Simulation summary

DFT (r2SCAN) predicts that SrSeO4 (I41/a) (-2.25% biaxial strain in the (001) plane) has a (001) out-of-plane strain of 2.115 %. r²SCAN+U gives BaV$_{4}$O$_{8}$ (C2/m) an elastic tensor component C$_{44}$ of 13.6 GPa, an elastic tensor component C$_{55}$ of 13.9 GPa, an elastic tensor component C$_{66}$ of 76.6 GPa, an elastic tensor component C$_{15}$ of 4.9 GPa, an elastic tensor component C$_{25}$ of -7.9 GPa and an elastic tensor component C$_{35}$ of -1.1 GPa. DFT (r2SCAN) predicts that RbDyO$_{2}$ (R$\bar{3}$m) has an enthalpy of formation of -2.98 eV/atom. HISS predicts that vanadium on the silicon site in sillimanite (Al$_{2}$SiO$_{5}$) (Pnma) (1 of 4 replaced) (remark: doubtful) has a theoretical width of the largest electronic gap close to E$_{F}$ of 4.357 eV. In the lab, undoped Al2SiO5 (Pnma) shows a band gap of 9.1 eV (single crystal, XPS valence edge plus core-level electron energy loss onset).